scandium hafnium selenide (Sc2HfSe4) in Cmmm, No. 65, wavelength: 633, thickness: 200 / PBEsol / b* value -4 / C* value in CIELAB colour space 6 / solar absorptance of a flat surface 60 % / T_vis (daylight, 200 nm thick film) 0.0 % / width of the energy window where the principal components of Re ε differ in sign 0.00 eV / ΔR between polarizations at 633 nm 4 points
P1 Po1 Zr2 in R-3m, No. 166 / PBEsol / formation energy from the elements -1.1 eV atom⁻¹
L21 VFe2Al / PBEsol (remark: doubtful: the average over energy may be far from the value at the Fermi level itself, and can even change the other way) / D(E) averaged from about 0.2 eV below to about 0.2 eV above EF 0.105 states/eV per atom
antifluorite lithium telluride / PET-OMAD-S (machine-learned potential) (remark: without LO-TO splitting) / ω_max(Γ) 300 cm-1
Ca1 Lu4 N4 O1 in I4/mmm, No. 139 / r2SCAN / mass density 10.08 g/cm³ / energy above the convex hull of competing phases 9 meV atom⁻¹ / energy of cohesion 6.43 eV atom⁻¹
cadmium sulphate in Cmcm, No. 63 / r2SCAN / formation energy from the elements -1.5 eV atom⁻¹ [lab value: CdSO4 (Pmn21): formation enthalpy = -222 kcal/mol, or -1.604 eV/atom (298 K)]
lanthanum technetium silicide (LaTcSi2) in Cmcm, No. 63 / a learned potential, quasi-harmonic to first order, on a structure that the potential relaxed and DFT didn't / coefficient of linear thermal expansion parallel to c at 300 K (machine learning force field) 7.0 ppm/°C
cubic perovskite rubidium magnesium chloride / r2SCAN / V/N 25 Å3/atom [lab value: RbMgCl3 (P63/mmc): volume = 25.54 Å³/atom (diffraction)]
Ge2 Si2 Ta1 W1 in P4/mmm, No. 123 / r2SCAN / calculated E_gap 0.0 eV
lanthanum nitride (La4N3) in Pm-3m, No. 221 / isotropic Eliashberg theory in PBEsol / isotropic Migdal–Eliashberg critical temperature 2.8 K
zirconium titanium nitride (Zr2TiN3) in P-3m1, No. 164 / r2SCAN / formation energy from the elements -1.9 eV atom⁻¹
rock-salt HgS in Fm-3m / PBEsol / V/N 20 Å3/atom [lab value: HgS (F-43m): volume = 25.05 Å³/atom (diffraction)]
Al1 S4 Si1 Tl1 in I222, No. 23 / HSE06 / calculated direct band gap 4.45 eV / mass density 3.39 g/cm³ / energy above the convex hull of competing phases -33 meV atom⁻¹
shandite-type Rh3Pb2S2 / MACE-MPA-0 (machine-learned potential) / formation energy from the elements -0.4 eV atom⁻¹
hexagonal tungsten carbide, at 7.5 gigapascals / PBE / calculated E_gap 0.0 eV [lab value: WC (P-6m2) at ambient pressure: band gap = 0 eV (a metal, no gap)]
copper mercury fluoride (Cu2HgF8) in I422, No. 97 / r²SCAN+rVV10 / mass density 5.61 g/cm³ / energy of cohesion 3.05 eV atom⁻¹